DFT results

compound & symmetry & lab value & theory & bulk modulus B$_{0}$ [GPa] \\
\hline
ScAgIn & P63/mmc & - & r²SCAN & 82 \\
Cr$_{5}$Te$_{8}$ & No. 164 & - & r²SCAN & 42 \\
Ga$_{9}$Rh$_{2}$Sr$_{3}$ & No. 71 & - & r²SCAN & 54 \\
Al$_{4}$Ru$_{3}$Fe & No. 139 & - & r²SCAN & 195 \\
BaCa4Te5 & P63/mmc & - & r2SCAN+rVV10 & 39 \\
CuNi$_{3}$O & No. 221 & - & r²SCAN & 176 \\
V$_{5}$Sb$_{4}$ & No. 87 & - & r²SCAN & 65 \\
SnPd$_{5}$Mg$_{4}$ & No. 123 & - & r²SCAN & 107 \\
In$_{4}$RuY$_{5}$ & No. 123 & - & r²SCAN & 69 \\
Ca$_{2}$N & No. 166 & bulk modulus 45 GPa (synchrotron powder XRD in a diamond-anvil cell at room temperature) & vdW-DF2 & 34 \\
Sc$_{5}$SbSe$_{4}$ & No. 71 & - & GGA-PBEsol & 86 \\
RbVOBrCl3 & P1 & - & r²SCAN & 10 \\
YbPtPb2 & P4/mmm & - & rVV10+SOC & 63 \\
InY$_{2}$Se & No. 63 & - & r2SCAN+rVV10 & 73 \\
SnSi$_{5}$ & No. 10 & - & GGA-PBEsol & 81 \\
NaCl-type LaS & - & bulk modulus 89 GPa & vdW-DF3-opt1 & 89 \\